We ran DFT (r2SCAN) on CaIrAuGa$_2$ [P4/nmm, no. 129] and found that its bulk modulus is 106 GPa.

When C$_{14}$H$_{14}$N$_4$S$_4$ [P$\bar{1}$, no. 2] is calculated with rVV10, the bulk modulus is 19 GPa.

We ran r²SCAN+rVV10 on BaCu [R$\bar{3}$m, no. 166] and found that its bulk modulus is 19 GPa.

We ran DFT (r2SCAN) on Ca$_3$YIn$_4$ [P4/mmm, no. 123] and found that its bulk modulus is 42 GPa.

We ran PET-OMat-S (machine-learned potential) on Y$_3$PtZn$_3$Si$_2$ [P$\bar{6}$2m, no. 189] and found that its bulk modulus is 89 GPa.

We ran DFT-PBEsol on MgInAlO$_4$ [R3m, no. 160] and found that its bulk modulus is 167 GPa.

Experiment gives MoS2 (P63/mmc) a bulk modulus of 53.4 GPa (powder, energy-dispersive synchrotron XRD in a diamond anvil cell). When 2H-MoS2 [P63/mmc] is calculated with r²SCAN+rVV10, the bulk modulus is 55 GPa.

We ran DFT (r2SCAN) on cesium tetrafluoroaurate [Immm, no. 71] and found that its bulk modulus is 22 GPa.

We ran DFT (r2SCAN) on Y$_4$PNS$_2$ [P2/m, no. 10] and found that its bulk modulus is 105 GPa.

When PbBi$_6$O$_4$(PO$_4$)$_4$ [P$\bar{1}$, no. 2] is calculated with DFT (r2SCAN), the bulk modulus is 67 GPa.

When ordered Sr$_{1.5}$Ca$_{1.5}$Ag$_2$Zn [C2/m, no. 12] is calculated with PET-OMAD-S (machine-learned potential), the bulk modulus is 34 GPa.

We ran DFT (r2SCAN) on ordered PbSe$_{0.8}$Te$_{0.2}$ [I4/m, no. 87] and found that its bulk modulus is 49 GPa.